Calculated properties

| Formula | Space group | System | lab value | Method | Result |
|---|---|---|---|---|---|
| antifluorite Li₂Te | Fm3̄m, No. 225 | +1.2% axial strain in the [111] direction | - | DFT-LDA | effective mass of electrons 0.35 mₑ |
| zinc-blende ZnSe | - | -1% equibiaxial strain in (111) | unstrained ZnSe (F-43m): thermal conductivity = 19 W/(m K) (300 K), thermal conductivity = 18 W/(m K) (300 K, CVD material) | DFT (PBEsol) | min. optical phonon freq. at Γ (imag. as negative) 214.9 cm^-1; isotropic average of the lattice thermal conductivity tensor at 300 K 21.09 W/m-K; κ_L perpendicular to c at 300 K 20.93 W/m-K; lattice thermal conductivity κ_L along c at 300 K 21.41 W/m-K; Tr(κ_L)/3 at 300 K with zero isotopic mass variance 22.25 W/m-K |